Crystal	Space group	System	Method	Remark	Result	lab value
trigonal ZnHg2Pb3S6	P3m1	-	HISS+SOC	-	cell volume per atom 29 Å³ per atom	-
tetragonal Pt8Co	I4/mmm	-	r²SCAN	-	magnetization M 0.5 μ_B/atom	-
trigonal TiLiRbCl6	P312	-	r²SCAN+rVV10	-	ΔEf -2.0 eV/atom	-
orthorhombic CuCd5	Cmmm	-	r²SCAN	-	ρ_calc 8.833 g/cm^3; nearest-neighbor distance averaged over all atoms 2.949 Å; unit-cell edge length a 4.290 Å; b-axis length 12.69 Å; unit cell dimension c 4.319 Å; minimum pair distance r_min around Cu sites 2.950 Å	-
MgB9N	R-3m	-	r²SCAN	-	elastic stiffness constant C11 487 GPa; elastic stiffness constant C12 92.4 GPa; elastic stiffness constant C13 101 GPa; elastic stiffness constant C33 393 GPa; elastic stiffness constant C44 178 GPa; elastic stiffness constant C14 -33.0 GPa	-
orthorhombic BiMg5La6	Cmmm	-	r²SCAN	-	resistivity × MFP, worst axis 39.1 ×10⁻¹⁶ Ω m²	-
tetragonal AlMgSc6	P4/mmm	-	r²SCAN	-	small-sphere absorption in water over the 400–700 nm range 24 μm²/μm³; small-sphere absorption in water over the 700–1350 nm range 6.0 μm²/μm³	-
monoclinic CoNSe	C2/m	-	r²SCAN+rVV10	-	cell volume per atom 20 Å³ per atom	-
Ca2GeSiN4	I-4	P on Si's site, in equilibrium with the phases into which the crystal would decompose	r²SCAN with HSE06 band edges	-	formation energy (charge +1, Fermi level at VBM) -1.63 eV; formation energy (charge -1, Fermi level at VBM) 5.81 eV; formation energy (charge -2, Fermi level at VBM) 10.40 eV; formation energy (charge -3, Fermi level at VBM) 15.29 eV	-
triclinic Bi12O16F5	P-1	-	HSE	-	theoretical smallest valence-to-conduction band separation at the same k-point 1.38 eV; theoretical band gap with SOC 1.09 eV	-
cubic Cu3NbS4(110) on a cubic ZnS(110) substrate	-	-	r²SCAN+rVV10	-	shortest interatomic distance across the interface 2.19 Å	-
W6MoCr	Cmmm	-	r²SCAN	-	average atomic basin volume of tungsten from Bader analysis 16.2 Å^3; average atomic basin volume of molybdenum from Bader analysis 14.8 Å^3; average atomic basin volume of chromium from Bader analysis 11.2 Å^3	-
Hf3Zr3FeGa2	P-62m	-	r²SCAN	-	PDOS(EF) of hafnium 5d orbitals per eV per atom of Hf 1.15; PDOS(EF) of zirconium 4d orbitals per eV per atom of Zr 0.83; PDOS(EF) of iron 3d orbitals per eV per atom of Fe 0.78; PDOS(EF) of gallium 4s orbitals per eV per atom of Ga 0.019; PDOS(EF) of gallium 4p orbitals per eV per atom of Ga 0.27	-
monoclinic SrSi7N10	Pc	free holes	HSE06 + spin-orbit coupling	-	thermopower S with 1e+18 carriers/cm³ at 300 K 642 μV/K; thermopower S with 1e+19 carriers/cm³ at 300 K 444 μV/K; thermopower S with 1e+20 carriers/cm³ at 300 K 250 μV/K; thermopower S with 1e+21 carriers/cm³ at 300 K 84 μV/K	-
hexagonal MoW2Se2S4	P-6m2	N_Se center, in the growth that favours it most	r²SCAN+rVV10 with HSE06 band edges	-	formation energy (charge 0, Fermi level at VBM) 1.35 eV; formation energy (charge -1, Fermi level at VBM) 1.82 eV	-
C12H19N3O2	P-1	-	r²SCAN+rVV10	-	ΔEf -0.2 eV/atom	-
cubic TmAu(110) on an orthorhombic LaLuO3(001) substrate	-	-	r²SCAN+rVV10	-	shortest interatomic distance across the interface 2.10 Å; interface dipole Δ 1.49 eV	-
orthorhombic Ti2PbO6	Pbcn	temperature: 300	Boltzmann equation in the hybrid HSE06	-	HSE06-BTE ⟨κl⟩ at 300 K 3.93 W/(m K); smallest eigenvalue of the HSE06 κl tensor at 300 K 3.04 W/(m K); HSE06 anisotropy ratio (max/min) of the lattice thermal conductivity at 300 K 1.5; mode-averaged phonon linewidth normalized by frequency at 300 K with the HSE06 hybrid functional 2.9 %; wave-like tunneling fraction of κL at 300 K from the Boltzmann transport equation with HSE06 19.71 %	-
rhombohedral SbAs3O6	R3c	-	r²SCAN	-	cell volume per atom 16 Å³ per atom	-
tetragonal ordered SrS0.25Se0.75	P4/mmm	-	r²SCAN	-	lowest zone-centre optic mode frequency (negative when imaginary) 52.26 cm^-1; ⟨ε∞⟩ 4.586; isotropically averaged refractive index n(λ → ∞) 2.142; signed birefringence (nε − nω) -0.002	-
tetragonal In2Ni8As	P4/mmm	-	r²SCAN	-	size of the As NMR quadrupolar coupling CQ 26.3 MHz; highest nuclear quadrupole resonance frequency of arsenic 13.2 MHz	-
orthorhombic Be3HgTe4	Amm2	-	CHGNet 0.3.0 (machine-learned potential)	without LO-TO splitting	highest optical phonon frequency at Γ 410 cm^-1	-
monoclinic SnSi2N4	Cc	Va_Sn^0 center, 28-atom cell, from the pure elements	SOGGA11	-	formation energy 7.6 eV	-
orthorhombic PtZrSi	Pnma	-	PET-OMAD-S (machine-learned potential)	-	cell volume per atom 16 Å³ per atom	volume 16.17 Å³/atom (295 K, diffraction)
K3I2Br	P-3m1	-	r²SCAN	-	shear modulus 7 GPa; elastic modulus 18 GPa	-
monoclinic Sn2Cu2Sr	C2/m	-	r²SCAN	-	resistivity × MFP, worst axis 20.5 ×10⁻¹⁶ Ω m²	-
orthorhombic Rh5Nb2Si	Pbam	-	r²SCAN	-	plasma frequency 2.52 eV; RMS Fermi velocity 2.06 ×10⁵ m/s; ρ·λ 18.1 ×10⁻¹⁶ Ω m²; lowest free-carrier plasma energy 2.40 eV; maximum plasma energy ħω_p 2.69 eV; best-axis ρλ 17.1 ×10⁻¹⁶ Ω m²	-
rhombohedral TiZrPb2O6	R3m	Cu_i center, in the growth that favours it most	r²SCAN with HSE06 band edges	further charges may be stable	formation energy ΔEf with the Fermi level at the center of the bandgap 1.72 eV	-
K2NiF4-type Ca2SiO4	-	-	M06-SX	-	theoretical minimum direct band gap 7.323 eV	-
monoclinic Pt2SnSeS2	C2/m	-	optB88-vdW	-	theoretical VBM–CBM gap 0.0 eV	-
orthorhombic GaInS3	Cmc21	free-standing 2D crystal, 2 layers	HLE17	-	orientationally averaged effective hole mass (harmonic average) 2.039 m_0	-
orthorhombic LaScO3(001) on a cubic CaS(100) substrate	-	-	r²SCAN+rVV10	-	W_sep 0.903 J/m²; shortest interatomic distance across the interface 2.28 Å; interface dipole Δ -0.0896 eV	-